Calculated properties

At the r²SCAN+U+rVV10 level, Ag6CuCl12 (P-1) shows a magnetisation of 0.027 T.
At the r²SCAN level, MnAu2Sn6 (Immm) shows a magnetisation of 0.19 T and a spin polarisation at Fermi level of 13 %.
According to r²SCAN+U, CuMn2O5 (Cc) has a magnetisation of 0.76 T and a spin polarisation at Fermi level of 100 %.
According to r²SCAN+rVV10, CrTeS (R-3m) has a magnetisation of 0.45 T and a spin polarisation at Fermi level of 43 %.
At the r²SCAN level, TaV4Fe5 (P4/mmm) shows a magnetisation of 0.42 T and a spin polarisation at Fermi level of 27 %.
At the r²SCAN+U level, SrLaTiO4 (Aem2) shows a magnetisation of 0.12 T.
At the r²SCAN level, GdNiAl2 (Cmcm) shows a magnetisation of 1.19 T and a spin polarisation at Fermi level of -40 %.
At the r²SCAN+U+rVV10 level, CoIrCl6 (P1) shows a magnetisation of 0.13 T and a spin polarisation at Fermi level of 99 %.
At the r²SCAN level, CrRhAs2 (Pmc21) shows a magnetisation of 0.46 T and a spin polarisation at Fermi level of -1 %.
In the lab, GdIr2 (Fd-3m) shows a saturation moment per atom of 2.3 μB (MgCu2 type, 0 K). According to r²SCAN, C15 GdIr2 has a magnetisation of 1.52 T and a spin polarisation at Fermi level of 14 %.
At the r²SCAN+U level, KPb2UBr8 (P2/m) shows a magnetisation of 0.076 T.
In the lab, VFeCoGe (alloy, Im-3m) shows a saturation moment per atom of 0.4481 μB (100 K, magnetization isotherm to 3 T). At the r²SCAN level, VFeCoGe (F-43m) shows a magnetisation of 0.50 T and a spin polarisation at Fermi level of 90 %.